Measured properties

BaSi(AgS2)2 (I-42m, 16 atoms per cell, powder X-ray diffraction) | experimental | volume of the unit cell 364.4 Å³, or 22.77 Å³ per atom
ZrS2 (P-3m1, Z = 1) | experimental | volume of the unit cell 67.15 Å³, or 22.38 Å³ per atom
ThSiO4 (thorite, I41/amd, Z = 4, X-ray diffraction) | experimental | volume of the unit cell 321.5 Å³, or 13.40 Å³ per atom
NbP2S8 (P-4n2, Z = 4) | experimental | volume of the unit cell 1046 Å³, or 23.78 Å³ per atom
KFeF3 (Pm-3m, Z = 1, diffraction) | experimental | volume of the unit cell 69.92 Å³, or 13.98 Å³ per atom
PrBi (Fm-3m, Z = 4) | experimental | volume of the unit cell 269.6 Å³, or 33.70 Å³ per atom
As3Pb5ClO12 (P63/m, Z = 2, diffraction) | experimental | volume of the unit cell 674.7 Å³, or 16.06 Å³ per atom
NaMg3Al6B3Si6O27(OH)4 (dravite, R3m, hexagonal axes, 162 atoms per cell) | experimental | volume of the unit cell 1584 Å³, or 9.78 Å³ per atom
GdRh (CsCl type, Pm-3m, Z = 1) | experimental | volume of the unit cell 40.78 Å³, or 20.39 Å³ per atom
AlN (Fm-3m, Z = 4, powder) | experimental | volume of the unit cell 66.18 Å³, or 8.27 Å³ per atom
Al4SiC4 (hexagonal, P63mc, Z = 2, X-ray diffraction) | experimental | volume of the unit cell 202.2 Å³, or 11.23 Å³ per atom
CaCuSi4O10 (P4/ncc, 64 atoms per cell, diffraction) | experimental | volume of the unit cell 806.7 Å³, or 12.60 Å³ per atom
Cu3Ag5P4HO16 (C2/c, Z = 4, 293 K, diffraction) | experimental | volume of the unit cell 1382 Å³, or 11.91 Å³ per atom
HgI (I4/mmm, 8 atoms per cell, 150 K, diffraction) | experimental | volume of the unit cell 279.4 Å³, or 34.92 Å³ per atom
Cs2MgH4 (Pnma, 28 atoms per cell, diffraction) | experimental | volume of the unit cell 660.6 Å³, or 23.59 Å³ per atom
Ta (Im-3m, 2 atoms per cell, polycrystal, arc melted) | experimental | volume of the unit cell 35.85 Å³, or 17.92 Å³ per atom
NaAl11O17 (diaoyudaoite, P63/mmc, 58 atoms per cell, single crystal) | experimental | volume of the unit cell 614.9 Å³, or 10.60 Å³ per atom
LiAg2Sn (Fm-3m, 16 atoms per cell, X-ray diffraction) | experimental | volume of the unit cell 286.5 Å³, or 17.90 Å³ per atom
NbTe4 (P4/mcc, Z = 2, subcell of superstructure) | experimental | volume of the unit cell 288.8 Å³, or 28.88 Å³ per atom
LiZr2(PO4)3 (α, Nasicon type, R-3c, hexagonal axes, Z = 6, 423 K, neutron powder diffraction) | experimental | volume of the unit cell 1504 Å³, or 13.92 Å³ per atom
VPb2OF6 (C2/c, 80 atoms per cell, 100 K, diffraction) | experimental | volume of the unit cell 1163 Å³, or 14.54 Å³ per atom
Ca2Pb (Pnma, 12 atoms per cell, cell quoted from ICSD entry 58920) | experimental | volume of the unit cell 397.1 Å³, or 33.09 Å³ per atom
Pd2Ge (Fe2P type, P-62m, Z = 3) | experimental | volume of the unit cell 130.6 Å³, or 14.51 Å³ per atom
UN (NaCl type, Fm-3m, 8 atoms per cell) | experimental | volume of the unit cell 116.5 Å³, or 14.56 Å³ per atom